Computed values

CoAlB3O7(OH) (space group P-43m, cubic) / r2SCAN meta-GGA / ρ 4.13 g/cm3 / energy relative to competing phases 16 meV per atom / cohesive energy of the solid 6.02 eV/atom
Sr2RhIrZn6 (space group R-3m, rhombohedral) / r2SCAN meta-GGA / dNN(Rh–Zn) 2.40 Å / dNN(Ir–Zn) 2.44 Å / dNN(Sr–Zn) 3.37 Å
Ca2RuNbO6 (space group P21/m, monoclinic) / r2SCAN meta-GGA / logarithmic volume derivative of the magnetic moment 0.11
AgSbF6 (space group P-31c) / HSE06 hybrid DFT / calculated lowest direct bandgap 3.80 eV / calculated energy gap including spin-orbit interaction 3.70 eV / calculated direct gap Eg,dir with spin-orbit coupling included 3.70 eV
LaNiCuSi2 (space group I-4m2) / r2SCAN meta-GGA / absolute value of the nuclear quadrupole coupling constant of nickel 1.04 MHz / frequency of the uppermost Ni NQR line 0.522 MHz / Cu-site Vzz -0.20 ×10²¹ V/m² / EFG asymmetry parameter η at the Cu site 0.00 / absolute value of the nuclear quadrupole coupling constant of copper 1.06 MHz / frequency of the uppermost Cu NQR line 0.529 MHz
C15H17AgN2O2S (space group P-1, triclinic) / r²SCAN+rVV10 / G 6.8 GPa / E-modulus 17.3 GPa / Poisson's ratio 0.27 / ρ 1.81 g/cm3 / bulk modulus B 11.8 GPa / universal anisotropy index A^U 2.0
CsCl-type LaTl (space group Pm-3m, cubic) / r2SCAN meta-GGA / Eliashberg coupling constant λ 0.40 / percentage of the electron-phonon coupling constant λ from the three lowest branches 69 % / critical temperature for superconductivity 0.00 K / superconducting critical temperature Tc (anisotropic calculation) 0.26 K / electronic heat capacity coefficient renormalised by electron-phonon coupling 4.8 mJ/(K² mol of formula units) / spin-summed Fermi-level DOS 0.72 per eV per atom
Gd(CN2)Cl (space group P21/m, monoclinic) / r2SCAN meta-GGA / avg. spin mag. moment per Gd (own + induced) 7 μB
Cu2Ru3O8 (100) (space group C2/m, monoclinic), d_slab = 14.1 Å / r²SCAN+rVV10 / total magnetic moment per atom 0.15 μ_B/atom
T2-MgAl2C2 (space group P-3m1, trigonal), Mg-site vanadium / r²SCAN with HSE06 band edges / photoluminescence linewidth at 300 K for recombination of a conduction-band electron with the defect in charge state +1 0.40 eV
HgIn4P4S (space group R3m, rhombohedral), In-site Sn (Sn_In), 3a (0, 0, 0.4) / HSE06 hybrid DFT / (+1/0) CTL above the VBM 1.17 eV / (+1/0) CTL below the CBM 0.00 eV
Ba2H3I (space group P-3m1, trigonal) / r2SCAN meta-GGA / mean atomic volume 23.8 Å3/atom
BaLa2IrO6(O2) (space group P2/m, monoclinic), 193Ir nuclear gamma resonance (NGR) spectrum / r2SCAN meta-GGA / iridium isomer shift referenced to metallic iridium 0.88 mm/s
KTcCl3 (space group C2/c, monoclinic) / r²SCAN+rVV10 (remark: without LO-TO splitting) / highest optical phonon frequency at Γ 401 cm⁻¹
CoCu2O3 (space group Cmmm, orthorhombic) / BLYP (remark: not the ground state) / mean density of states in a window of roughly ±0.2 eV centred on EF 0.612 states/eV per atom / spin polarization near EF -16.19 % / maximum local spin moment 2.491 μB
cotunnite-type BaH2 / AMSET without the carriers' screening of phonons (r²SCAN's bands fitted to HSE06's, with spin-orbit coupling) / p-type carrier mobility at 900 K computed with AMSET 3 cm²/(V s) / maximum p-type power factor at 900 K from AMSET 3.5 μW/(cm K²) / AMSET thermopower at 900 K for 10¹⁹ cm⁻³ hole doping 478 uV/K / figure of merit zT at 900 K and optimal hole doping, using an assumed value of κl 0.28 / hole mobility μh at 900 K along the second-highest-mobility axis (AMSET) 3 cm²/(V s) / intrinsic hole–polar-phonon scattering rate at 900 K 380.2 per ps
NbMoS4 (space group R3m) / r²SCAN, for the best-conducting or the mean polarisation / interband onset energy (interband ε₂ = 1, best-conducting or average polarisation) 0.80 eV / lowest plasmon energy for the electric field along the most conductive direction or averaged over directions 0.68 eV
Ba2PbO4 (space group Cmce, orthorhombic) / HSE06 hybrid DFT / mean atomic volume 17.6 Å3/atom; vs expt.: Ba2PbO4 (I4/mmm): volume = 17.44 Å³/atom (diffraction)
NaAcNbN3 (space group C2/c, monoclinic) / r2SCAN meta-GGA / electronic band gap at the r2SCAN level without SOC 1.19 eV
ScPtIn (space group P-62m, hexagonal) / r2SCAN meta-GGA / interband ε2 at 0.5 eV 25 / interband ε2 at 0.75 eV 24 / interband ε2 at 1 eV 21 / interband ε2 at 1.25 eV 24 / interband ε2 at 1.5 eV 17 / interband ε2 at 2 eV 25
SrGe2F6 (space group C2/m) / r²SCAN+rVV10 / effective mass of holes in the c direction 1.9 m_e / mh* (⊥ bc plane) 7.1 m_e / b-axis hole effective mass 20 m_e
TaMo15 (space group Pm-3m, cubic) / r2SCAN meta-GGA / bulk modulus K 268 GPa
Cu3PSSe3 (space group Cm, monoclinic) / r2SCAN meta-GGA / calculated band gap Eg 0.46 eV
NpSb (space group P4/mmm) / r²SCAN+rVV10 / Sb 5p-band center vs. EF (occupied states) -2.89 eV